Mg(IO3)2·H2O (space group P21/c) | r2SCAN0 | static dielectric constant 6.6
Ba$_2$SiSe$_2$S$_2$ (space group #11) | an estimate of Ce³⁺'s light (r2SCAN+U ΔSCF and a learned potential's force constants) | Ce(III) luminescence Stokes shift (est.) 0.09 eV | est. emission FWHM per band (Ce³⁺ doublet, 300 K) 118 meV
HfNF (space group #14) | r2SCAN, quasi-harmonic to first order | direction-averaged linear expansion coefficient α$_L$(300 K) computed with the r2SCAN functional 8.3 10⁻⁶/K | average Grüneisen parameter at 300 K (r2SCAN) 1.38 | α$_V$ B$_T$ (300 K, r²SCAN) 3.59 MPa/K | α$_a$ (300 K, r2SCAN) -3.2 10⁻⁶/K | α$_b$ (300 K, r2SCAN) 10.9 10⁻⁶/K | α$_c$ (300 K, r²SCAN) 10.0 10⁻⁶/K
MnNi$_5$Zn$_6$ (space group #71), (001) slab, 5.6 Å slab | hybrid DFT (HSE06) | work function 4.36 eV
CuCrO2 (space group C2/m) | r2SCAN+U | K$_0$ 173 GPa; vs experiment: CuCrO2 (3-layer polytype, R-3m): bulk modulus 156 GPa (powder, synchrotron XRD in diamond anvil cell)
Ag2PbSnCl6 (space group R3) | hybrid DFT (HSE06) | calculated minimum direct band gap 4.27 eV | calculated E$_{gap}$ with SO coupling 3.61 eV | calculated SOC-corrected minimum direct gap 3.65 eV
La$_5$CuZn$_4$ (space group #123) | DFT (r2SCAN) | C$_{11}$ 73.8 GPa | C$_{12}$ 40.6 GPa | C$_{13}$ 38.7 GPa | C$_{33}$ 72.7 GPa | C$_{44}$ 31.1 GPa | C$_{66}$ 34.4 GPa
Rb$_2$Cd$_2$BrCl$_5$ (space group #26), (102) slab | r2SCAN+rVV10 | surface energy 0.37 J m⁻²
Hg2CdSe2S (space group Cmc21), electrons | HSE06 with spin–orbit coupling | peak τ-scaled power factor σS²/τ at 300 K 0.91 ×10¹⁰ W/(m K² s) | peak τ-scaled power factor σS²/τ at 600 K 2.6 ×10¹⁰ W/(m K² s) | peak τ-scaled power factor σS²/τ at 900 K 4.7 ×10¹⁰ W/(m K² s)
La5Si3 on Si(111), with segregated Sn | r2SCAN with HSE06 band edges (remark: this method failed its lab check) | E$_c$ − E$_F$ at the interface 0.43 eV | E$_F$ − E$_v$ at the interface 0.69 eV
Mg2Zn3SeS4 (space group I-4m2), at 300 K | DFT (r2SCAN) | ω at 50% κ$_{ph}$ accumulation 54 cm^-1 | ω at 90% κ$_{ph}$ accumulation 104 cm^-1
Y$_2$NiAg (space group #38), with the lattice vectors of Y$_2$PtAg | DFT (PBEsol) | electronic density of states near the Fermi level (within about 0.2 eV) 0.707 states/eV per atom | avg. Fermi velocity v$_F$ 3.995 10⁵ m/s